{"compound": "scheelite-type BaMoO4", "space_group": "I41/a", "method": "PET-OMAD-S (machine-learned potential)", "elastic constant C44 [GPa]": 26.46, "highest zone-center phonon frequency of the computed cell [1/cm]": 877.0, "Poisson's ratio (Hill)": 0.323, "longitudinal sound velocity vl (polycrystalline) [km/s]": 4.289, "polycrystalline transverse sound velocity [km/s]": 2.195, "θD from elastic constants [K]": 287.9, "experiment": "Debye temperature 295 K (calorimetric, relaxation calorimetry at very low temperatures)"}
{"compound": "La2AsSe", "space_group": "P4/mmm", "system": "(110) surface, 9.1 Å film", "method": "r²SCAN+SOC", "remark": "doubtful: it includes the strain energy of another functional's geometry", "surface formation energy [J/m2]": 0.60}
{"compound": "trigonal ordered Sn₁.₅Si₁.₅Pb", "space_group": "#156", "system": "at 3 GPa", "method": "r2SCAN", "lattice parameter a [Å]": 4.325, "lattice parameter c [Å]": 14.27, "mass density [g/cc]": 6.138, "avg. NN distance rNN [Å]": 2.594, "shortest Pb–neighbor distance in the first coordination shell [Å]": 2.645, "largest Pb–ligand distance in the first coordination shell [Å]": 2.872}
{"compound": "orthorhombic Y₂Rh₂Ir₃B₄", "space_group": "#69", "method": "r2SCAN", "real part of the dielectric function at 633 nm": 7.5, "imaginary dielectric function ε2(633 nm)": 23}